formula; symmetry; case; experiment; functional; remark; result
Ag₂BaHg₂O₄; #125; -; -; r²SCAN; -; theoretical smallest direct band-gap energy Eg,dir 1.85 eV
orthorhombic tungsten diphosphide (010); -; 11.1 Å film; -; r²SCAN; doubtful: it includes the strain energy of another functional's geometry; surface energy σ 1.5 J/m2
RbNaSiO3; P21; -; -; r²SCAN; -; static εr 8
YNi₂Ge₂; #139; wavelength: 633, thickness: 10; -; r²SCAN, for the best-conducting or the mean polarisation; -; ħω_p of the lowest plasmon (most conductive polarisation or polarisation average) 17.04 eV
potassium germanium bromide; #161; -; -; perturbation theory for the dielectric response (r²SCAN); -; high-frequency relative permittivity used in polaron modelling 4.21
MnSbSe2Cl; C2/m; -; -; r²SCAN+rVV10; -; "volumetric mass density 5.01 g/cm³; formation energy with respect to competing phases 10 meV per atom; cohesive energy 3.42 eV/atom"
ZnI2; P-4m2; -; ZnI2 (I41/acd): band gap = 4.75 eV; HSE06; -; theoretical electronic band gap 3.5 eV
cubic lithium iodide; -; +1% uniaxial strain along [001]; unstrained LiI (rock salt, Fm-3m): band gap = 6.1 eV (mostly low-temperature values); PBE0; -; theoretical min. direct gap 6.085 eV
fcc silver; -; +3% shear strain between [001] and [110]; unstrained Ag (Fm-3m): plasma energy = 9.2 eV (Drude fit with constant interband permittivity); PBEsol; -; "electronic density of states near the Fermi level (within about 0.2 eV) 0.262 states/eV per atom; average Fermi velocity 14.12 10⁵ m/s; Drude ħω_p (rms average over x, y and z) 9.194 eV; ⟨ρλ⟩ (orientational average) 8.370 10⁻¹⁶ Ω m²; shear stress component 1.117 GPa"
manganese(III) oxide; #15; -; Mn2O3 (ζ, perovskite, P-1): band gap = 0.45 eV (direct); r²SCANh; -; "r2SCANh band gap 1.83 eV; difference between the direct and fundamental band gaps (r2SCANh) 0.10 eV"
tantalum; #229; -; volume = 18.01 Å³/atom (diffraction); MACE-MPA-0 (machine-learned potential); -; volume per atom 18 Å^3/atom
willemite-II Si3N4; I-43d; -; Si3N4 (β, P63): formation enthalpy = -852 kJ/mol; PW91; -; ΔHf -1.2 eV/atom
WMoO₆; #146; -; -; r²SCAN; -; ΔHf -2.2 eV/atom
delafossite LuAgO₂; #166; -; -; r²SCAN; -; "volumetric mass density 8.38 g/cm³; formation energy with respect to competing phases -4 meV per atom; cohesive energy 5.69 eV/atom"
MoTe₃SeI; #2; -; -; r²SCAN; -; electron effective mass m* 0.45 mₑ
AgCuIn₂; #156; -; -; SevenNet-0 (machine-learned potential); -; softest optical mode frequency at q = 0 (negative if unstable) 33.27 1/cm